DFT results

compound & space group & case & method & remark & result & experiment \\
\hline
Zn2Hg2BeS5 & R3m, #160 & - & DSH & - & calculated E_gap 2.1 eV & - \\
Y6C3Te2 & C2/m, #12 & neutral Y vacancy (VY), site 4i at 0.27 0 0.82, Y-rich & r2SCAN & - & formation energy 3.4 eV & - \\
Ir4PdAl5 & P4/mmm & - & r2SCAN & - & density of states at the Fermi energy including spin-orbit interaction 0.14 per eV per atom & - \\
R-3m Sb(01-15) on Fm-3m SrS(100) & - & - & r2SCAN+rVV10 & - & shortest interatomic distance across the interface 3.37 Å; interfacial dipole 0.313 eV & - \\
AlNi6Ge & P4/mmm, #123 & - & r2SCAN & - & magnetic moment 0.2 μ_B/atom & - \\
CaMg2Bi2(0001)/SiC2N4(111) interface & - & - & r2SCAN+rVV10 & - & shortest interatomic distance across the interface 2.12 Å & - \\
cubic zinc sulfide (110)/magnesium silicon arsenide (100) heterojunction & - & - & r2SCAN+rVV10 with HSE06 band edges & - & valence band discontinuity ΔE_v (positive if higher in ZnS) -1.12 eV; conduction band discontinuity ΔE_c (positive if higher in ZnS) 0.53 eV & - \\
GaB4P5 & R3m & -0.5% biaxial strain in the (0001) plane & r2SCAN & - & mean atomic volume 13 A^3/atom & - \\
CoAg2Cl4 & I-42m, #121 & - & r2SCAN+U+rVV10 & - & electron effective mass for density of states calculations 16 m_e; electron effective density of states (Nc) at room temperature 1.6e+21 per cm³; separation between the lowest conduction band and the next one of the same spin 0.00 eV; spin splitting between the conduction band edges 0.04 eV; effective mass of a hole (m*_h) 2.0 m_e; m*_DOS,h 3.3 m_e & - \\
chalcopyrite CuAlS2 & I-42d & - & r2SCAN0 & - & mean atomic volume 18 A^3/atom & volume 18.38 Å³/atom (diffraction) \\
zirconium dioxide (ZrO2) & Pca2_1, #29 & Y substitutional on Zr (YZr), in the growth that favours it most & r2SCAN with HSE06 band edges & - & charge-state +1 formation energy (E_F at the VB maximum) 1.32 eV; charge-state 0 formation energy (E_F at the VB maximum) 1.99 eV; charge-state -1 formation energy (E_F at the VB maximum) 2.73 eV & - \\
FeAlO5P & P2_1/c, #14 & - & r2SCAN+U and HSE06 & - & optical permittivity ε_opt 2.57; ionic permittivity 3.10; index of refraction (n) 1.60; birefringence Δn 0.030; reflectivity below the band gap 0.054; electronic polarizability α_e 8.41 Å³ per formula unit & - \\
GaBaSb & P3m1, #156 & at 600 K & r2SCAN+rVV10 & - & lattice heat conductivity 2.8 W/m·K; lattice thermal conductivity κ_pure of isotopically pure material 2.8 W/m·K; lattice contribution to the thermal conductivity with 100 nm grains 2.4 W/m·K; thermal diffusivity of the lattice 2.2 mm²/s; heat capacity at constant volume (C_v) 1.30 MJ/(m³ K); heat-capacity-weighted anharmonic phonon linewidth as a percentage of frequency 3.0 & - \\
Nb2Rb4OS10 & Pca2_1, #29 & - & r2SCAN+rVV10 & - & energy above the convex hull 1 meV per atom; energy of cohesion 4.21 eV/atom; mass per unit volume 3.20 g cm⁻³ & - \\
NbHfSe4 & P2/m, #10 & - & rVV10 & without LO-TO splitting & highest phonon wavenumber at q = 0 (without LO–TO splitting) 251 cm^-1 & - \\
SbS2 & C2/m, #12 & - & r2SCAN+D3(BJ) & - & CBM effective mass 0.30 m_e & - \\
Zr2GeAsS4 & P-3m1, #164 & - & HSE06 & - & calculated smallest direct band-gap energy E_g,dir 1.24 eV; calculated band gap including spin-orbit coupling 0.60 eV; mass per unit volume 3.66 g cm⁻³; E_compound − E_competing phases 12 meV per atom & - \\
Ti4GePN2 & P-6m2, #187 & - & HSE06 & - & mean atomic volume 12 A^3/atom & - \\
TaSi2 & P3112 & Pd substituting for Ta, 1 in 9 & LDA & - & electronic density of states near the Fermi level (within about 0.4 eV) 0.307 states/eV per atom & - \\
ammonium pentazolate (NH4N5) & Pcca, #54 & - & r2SCAN+rVV10 & - & B/G 3.04; longitudinal wave speed c_L 4.61 km s⁻¹; v_t 2.21 km s⁻¹; v_m 2.48 km s⁻¹; Debye temperature 355 K; κ_min 1.2 W/m·K & - \\
BaTe & P63/mmc & Sm on Ba's site, in the growth that favours it most & r2SCAN+rVV10 with HSE06 band edges & further charges may be stable & charge-state +1 formation energy (E_F at the VB maximum) -0.99 eV; charge-state -1 formation energy (E_F at the VB maximum) 2.78 eV & - \\
Sr2Cu(SeO3)2Cl2 & P21/c & - & r2SCAN & - & elastic constant C44 28.8 GPa; elastic constant C55 25.5 GPa; elastic constant C66 33.7 GPa; elastic constant C15 -7.6 GPa; elastic constant C25 5.6 GPa; elastic constant C35 3.0 GPa & - \\
SrGa2Ge2O8 & P21/c & Ga on Ge's site, site 4e at 0.06 0.08 0.74, in the growth that favours it most & r2SCAN with HSE06 band edges & - & energy of defect formation with the Fermi level at the gap centre 1.25 eV & - \\
Sn2CdBeP4 & I-4, #82 & - & DD-r2SCANH & - & calculated E_gap 1.6 eV & - \\